First-principles data

Q: What does PBEsol give for CrCo$_2$ [Immm]?
A: The formation energy is 0.03 eV per atom.

Q: What does r2SCAN+rVV10 give for Rb$_2$TiSb$_2$Se$_6$ [C2/m]?
A: The formation energy is -0.93 eV per atom.

Task: estimate the r2SCAN result for Y$_3$MgSn$_2$ [Cmcm].
Answer: formation energy -0.67 eV per atom

Q: What does r2SCAN+U give for BaCoTeO$_6$ [C2]?
A: The formation energy is -1.70 eV per atom.

Task: estimate the HSE06 result for Nb6AlBi [Pm-3].
Answer: formation energy -0.17 eV per atom

Task: estimate the SCAN+rVV10 result for KSiH3 [P21/m].
Answer: formation energy -0.20 eV per atom

Task: estimate the HSE06 result for AlSiS [R$\bar{3}$m].
Answer: formation energy -0.67 eV per atom

Task: estimate the r2SCAN result for EuCuGa2 [Cmcm].
Answer: formation energy -0.46 eV per atom

Q: What does r2SCAN give for HfTiO$_4$ [P$\bar{4}$2$_1$m]?
A: The formation energy is -3.52 eV per atom.
Experimentally, HfTiO4 (orthorhombic alpha-PbO2 type, disordered, Pbcn) has a formation enthalpy of -2034 kJ/mol, or -3.513 eV/atom (powder, 298 K, oxide-melt solution calorimetry with tabulated oxide enthalpies).

Q: What does r2SCAN give for CeIrPtSi2 [P4/nmm]?
A: The formation energy is -1.19 eV per atom.

Task: estimate the r2SCAN+U result for TaVO4 [I41md].
Answer: formation energy -2.96 eV per atom

Q: What does r2SCAN give for Rh2InGa [P4/mmm]?
A: The formation energy is -0.62 eV per atom.

Q: What does RPA@r2SCAN give for CdY$_2$Ag [P4/mmm]?
A: The formation energy is -0.35 eV per atom.

Task: estimate the r2SCAN+rVV10 result for KNd(CO$_3$)$_2$ [Pmn2$_1$].
Answer: formation energy -2.34 eV per atom

Q: What does r2SCAN give for Hf$_2$LiNi$_3$Al$_2$ [P3m1]?
A: The formation energy is -0.47 eV per atom.

Task: estimate the r2SCAN result for Hf$_6$InGa [P4/mmm].
Answer: formation energy -0.22 eV per atom

Task: estimate the PET-OMat-S (machine-learned potential) result for Ca$_3$Mg [Pm$\bar{3}$m].
Answer: formation energy -0.02 eV per atom

Task: estimate the rMS-RPBEl result for Sc$_4$Pd$_2$AgIn [R$\bar{3}$m] (remark: doubtful: it includes the strain energy of another functional's geometry).
Answer: formation energy -0.66 eV per atom

Q: What does OFR2 give for Fe$_3$Ir$_4$Si [I4/mmm] (remark: doubtful: it includes the strain energy of another functional's geometry)?
A: The formation energy is -0.22 eV per atom.

Q: What does HSE06 give for AuCuAl$_2$Te$_4$ [I$\bar{4}$2m]?
A: The formation energy is -0.44 eV per atom.

Task: estimate the PBEsol result for Ag$_2$Cr$_2$TiSe$_6$ [P$\bar{3}$1m].
Answer: formation energy -0.51 eV per atom

Q: What does r2SCAN+rVV10 give for PbIBr [P3m1]?
A: The formation energy is -0.87 eV per atom.

Q: What does LDA give for K3AlF6 [I4/mmm] (remark: doubtful: it includes the strain energy of another functional's geometry)?
A: The formation energy is -3.27 eV per atom.
Measurements on K3AlF6 (I41/a) find a formation enthalpy of -3358.1 kJ/mol.

Q: What does r2SCAN+rVV10 give for RbCuCdS$_2$ [Cmme]?
A: The formation energy is -0.85 eV per atom.